Calculated properties

compound	space group	system	theory	remark	result	measured
monoclinic CaLaFeMoO6	Pc	-	r2SCANh	-	heat of formation -2.7 eV/atom	-
monoclinic Sn7Se2Te5	C2/m	on the lattice of Pb7Se2Te5	PBEsol	-	average nearest-neighbour interatomic distance 3.097 Å; average Sn-site bond length (6 nearest neighbors) 3.175 Å	-
trigonal CsAgTcF6	P-31c	-	r2SCAN	-	technetium electric field gradient (V_zz) 0.76 ×10²¹ V/m²; technetium electric field gradient (EFG) asymmetry parameter 0.00; absolute value of eQV_zz/h at the technetium nucleus 2.36 MHz; maximum technetium nuclear quadrupole resonance (NQR) frequency 0.393 MHz; fluorine electric field gradient (V_zz) 9.85 ×10²¹ V/m²; fluorine electric field gradient (EFG) asymmetry parameter 0.30	-
CaNi2O4	P-1	-	r2SCAN+U	-	stiffness matrix element C11 241 GPa; stiffness matrix element C12 68.2 GPa; stiffness matrix element C13 57.3 GPa; stiffness matrix element C22 261 GPa; stiffness matrix element C23 77.8 GPa; stiffness matrix element C33 218 GPa	-
CuV2O6	P-1	-	r2SCAN+U	the magnetic order is undecided	maximum magnetic moment on an individual atom 0.71 μ_B; magnetic polarization J 0.11 T; E(lowest non-FM order) − E(FM) 0.0 meV per magnetic atom	ordered moment = 0.72 μB (triclinic, for Cu, 0 K, powder neutron diffraction with NMR extrapolation)
a-Zr0.8Ga0.2O1.9/4H-SiC	-	-	dielectric-dependent PBE0	a learned potential made the glass	calculated insulator band gap 5.533 eV	-
tetragonal Ru2PtCuAl2	P4/mmm	(110) slab, 8.5 Å film	vdW-DF-cx	doubtful: it includes the strain energy of another functional's geometry	surface energy σ 2.2 J/m2	-
Ca2MgSe3	Immm	-	r2SCAN	-	ε_s 24	-
cubic Cd3ZnSe4	P-43m	-	r2SCAN+rVV10	-	net spin moment 0.0 μB/atom	-
monoclinic Ba3B2S6	C2/c	-	r2SCAN+rVV10 shifted to the HSE06 gap	-	energy at which direct absorption first reaches 1 per micrometre 3.80 eV; calculated energy difference ΔE (absorption onset minus band gap) 0.70 eV; energy at which direct absorption first reaches 10 per micrometre 4.52 eV; α at 589 nm (direct transitions only) 0.00 per μm; photovoltaic efficiency limit of a 0.5 μm film from direct optical transitions 0.8 %	-
monoclinic MgRhAu	Cm	-	r2SCAN	-	density of electronic states at ε_F 0.54 per eV per atom	-
monoclinic MnFePd3	C2/m	-	r2SCAN	-	Fermi-level DOS projected onto Mn 3d orbitals (per eV per Mn atom) 0.21; Fermi-level DOS projected onto Fe 3d orbitals (per eV per Fe atom) 0.75; Fermi-level DOS projected onto Pd 4d orbitals (per eV per Pd atom) 0.22	-
Ti0.25Sc0.75Te	P63/mmc	randomly mixed alloy	r2SCAN+rVV10	-	V/N 25 A^3/atom	-
orthorhombic YNbPt2Sn2	Pmn21	-	r2SCAN	-	frequency of the strongest IR mode 167 cm-1; intensity of the strongest infrared line 147 km/mol; total infrared intensity 914 km/mol; highest polar LO phonon frequency 235 cm-1	-
cubic Si7C	P-43m	-	r2SCAN	-	average linear CTE at 100 K 0.1 ×10⁻⁶ K⁻¹; average linear CTE at 200 K 1.9 ×10⁻⁶ K⁻¹; average linear CTE at 300 K 3.3 ×10⁻⁶ K⁻¹; average linear CTE at 400 K 4.0 ×10⁻⁶ K⁻¹; average linear CTE at 500 K 4.4 ×10⁻⁶ K⁻¹; average linear CTE at 700 K 4.8 ×10⁻⁶ K⁻¹	-
monoclinic Ag2SeO3 (silver selenite)	P21/c	-	r2SCAN	-	stiffness matrix element C46 -1.6 GPa	-